crystal & space group & system & method & remark & highest Γ-point phonon frequency [1/cm] & experimental value \\
\hline
TaNbCo$_{3}$Ni & R3m & - & r2SCAN & without LO-TO splitting & 381 & - \\
CrSb(PO$_{4}$)$_{2}$ & P2$_{1}$/m & - & r2SCAN+U & without LO-TO splitting & 1279 & - \\
Sn$_{4}$Ge$_{7}$Si & P3m1 & -3% biaxial strain in the (0001) plane & MACE-MPA-0 (machine-learned potential) & without LO-TO splitting & 327 & - \\
zinc-blende GaSb & F$\bar{4}$3m & - & PBEsol & without LO-TO splitting & 220 & highest zone-centre phonon = 226 cm⁻¹ (by Raman scattering, on a bulk sample) \\